Computed values

Crystal & Symmetry & Functional & Result & observed \\
\hline
Sc2MgAg3 & P4/mmm & r²SCAN & rigidity modulus 31.7 GPa; modulus of elasticity 84.0 GPa; Poisson's ratio 0.33; ρ 6.26 g/cc; incompressibility K 80.3 GPa; universal anisotropy factor A$_U$ 1.7 & - \\
MnFeAs & P-62m & r²SCAN & rigidity modulus 48 GPa; modulus of elasticity 121 GPa & - \\
ordered FeTe$_{0.75}$S$_{0.25}$ & P4mm & r2SCAN+rVV10 & rigidity modulus 18.7 GPa; modulus of elasticity 45.3 GPa; Poisson's ratio 0.21; ρ 5.68 g/cc; incompressibility K 23.6 GPa; universal anisotropy factor A$_U$ 1.1 & - \\
NiVO3 & Cmcm & r²SCAN & rigidity modulus 35 GPa; modulus of elasticity 98 GPa & - \\
LaY$_2$InN & P4/mmm & r²SCAN & rigidity modulus 57.3 GPa; modulus of elasticity 140 GPa; Poisson's ratio 0.22; ρ 6.16 g/cc; incompressibility K 82.8 GPa; universal anisotropy factor A$_U$ 0.16 & - \\
Co$_3$Pt$_7$ & C2/m & r²SCAN & rigidity modulus 96.3 GPa; modulus of elasticity 255 GPa; Poisson's ratio 0.32; ρ 18 g/cc; incompressibility K 241 GPa; universal anisotropy factor A$_U$ 0.51 & - \\
AgGa$_5$Al$_4$ & C2/m & r²SCAN & rigidity modulus 20.4 GPa; modulus of elasticity 55.4 GPa; Poisson's ratio 0.35; ρ 5.15 g/cc; incompressibility K 62.2 GPa; universal anisotropy factor A$_U$ 0.89 & - \\
scheelite-type BaWO$_4$ & I4$_1$/a & r²SCAN & rigidity modulus 26.2 GPa; modulus of elasticity 69.1 GPa; Poisson's ratio 0.32; ρ 6.33 g/cc; incompressibility K 62.9 GPa; universal anisotropy factor A$_U$ 0.63 & density 6.4 g/cm³ (tetragonal), bulk modulus 57 GPa (scheelite, powder x-ray diffraction under pressure) \\
Ba$_3$SbBO$_3$ & P6$_3$/mmc & r2SCAN+rVV10 & rigidity modulus 29.2 GPa; modulus of elasticity 73.5 GPa; Poisson's ratio 0.26; ρ 5.04 g/cc; incompressibility K 48.6 GPa; universal anisotropy factor A$_U$ 0.21 & - \\
BaPt6B2 & P6/mmm & r²SCAN & rigidity modulus 44.1 GPa; modulus of elasticity 121 GPa; Poisson's ratio 0.38; ρ 14.2 g/cc; incompressibility K 162 GPa; universal anisotropy factor A$_U$ 2.5 & - \\
Ni$_5$O$_4$(O$_2$) & R-3m & r²SCAN & rigidity modulus 91 GPa; modulus of elasticity 239 GPa & - \\
Zn$_3$BeS$_4$ & P-43m & r²SCAN & rigidity modulus 41.8 GPa; modulus of elasticity 107 GPa; Poisson's ratio 0.28; ρ 3.80 g/cc; incompressibility K 82.8 GPa; universal anisotropy factor A$_U$ 0.68 & - \\
Ba$_6$NiZn & P-31c & r²SCAN & rigidity modulus 6.2 GPa; modulus of elasticity 15.7 GPa; Poisson's ratio 0.26; ρ 3.76 g/cc; incompressibility K 11.0 GPa; universal anisotropy factor A$_U$ 0.45 & - \\
C16H12MnN8 & C2/c & r2SCAN+rVV10 & rigidity modulus 3.9 GPa; modulus of elasticity 10.6 GPa; Poisson's ratio 0.37; ρ 1.50 g/cc; incompressibility K 8.9 GPa; universal anisotropy factor A$_U$ 5.7 & - \\
ice XI (H$_2$O) & - & r2SCAN+rVV10 & rigidity modulus 5.1 GPa; modulus of elasticity 13.8 GPa; Poisson's ratio 0.35; ρ 1.01 g/cc; incompressibility K 15.0 GPa; universal anisotropy factor A$_U$ 0.12 & density 0.92 g/cm³ (ice XI (orthorhombic)); H2O (hexagonal ice, P63/mmc): bulk modulus 8.72 GPa (257 K, adiabatic, isotropic average); H2O (ice Ih, P63/mmc): Young's modulus 9.1 GPa (polycrystal), Poisson's ratio 0.33; H2O (ice, P63/mmc): shear modulus 3.5 GPa \\
SrTeO$_3$ & P2$_1$/m & r²SCAN & rigidity modulus 22 GPa; modulus of elasticity 59 GPa & - \\
YNbFe$_4$ & F-43m & r²SCAN & rigidity modulus 69.5 GPa; modulus of elasticity 174 GPa; Poisson's ratio 0.25; ρ 7.40 g/cc; incompressibility K 118 GPa; universal anisotropy factor A$_U$ 0.07 & - \\
HfTa$_5$C$_5$ & C2/m & r²SCAN & rigidity modulus 184 GPa; modulus of elasticity 455 GPa & - \\
Sc$_3$TaNb$_2$C$_6$ & C2/m & r²SCAN & rigidity modulus 180 GPa; modulus of elasticity 430 GPa; Poisson's ratio 0.20; ρ 6.76 g/cc; incompressibility K 238 GPa; universal anisotropy factor A$_U$ 0.03 & - \\
Tl$_3$FeCl$_5$ & I422 & r2SCAN+U+rVV10 & rigidity modulus 10.1 GPa; modulus of elasticity 26.6 GPa; Poisson's ratio 0.31; ρ 5.69 g/cc; incompressibility K 23.6 GPa; universal anisotropy factor A$_U$ 0.57 & - \\
CsMnSe2 & C2/c & r2SCAN+rVV10 & rigidity modulus 7 GPa; modulus of elasticity 19 GPa & - \\
CaYPt$_4$Sn$_2$ & P-6m2 & r²SCAN & rigidity modulus 46.6 GPa; modulus of elasticity 123 GPa; Poisson's ratio 0.32; ρ 11.7 g/cc; incompressibility K 110 GPa; universal anisotropy factor A$_U$ 0.17 & - \\
NaRhTe$_2$ & P-3m1 & r2SCAN+rVV10 & rigidity modulus 28 GPa; modulus of elasticity 72 GPa & - \\
Al8As7N & F-43m & r2SCAN+rVV10 & rigidity modulus 48 GPa; modulus of elasticity 120 GPa & - \\